PBEsol run on cubic gallium phosphide, (001) plane strained biaxially by -0.8% finished: atomic volume = 20 A^3/atom; vs measured: unstrained GaP (F-43m): volume 20.24 Å³/atom (diffraction)
PBEsol+DMFT at 600 K with a fixed double counting run on ZrCr4As2 (space group P4_2/mnm), double counting: fixed, kelvin: 600 finished: magnetic-ion contribution to the states at the poorer edge of the DMFT gap (0 if there is no gap or a wide band sets it) = 0.0 %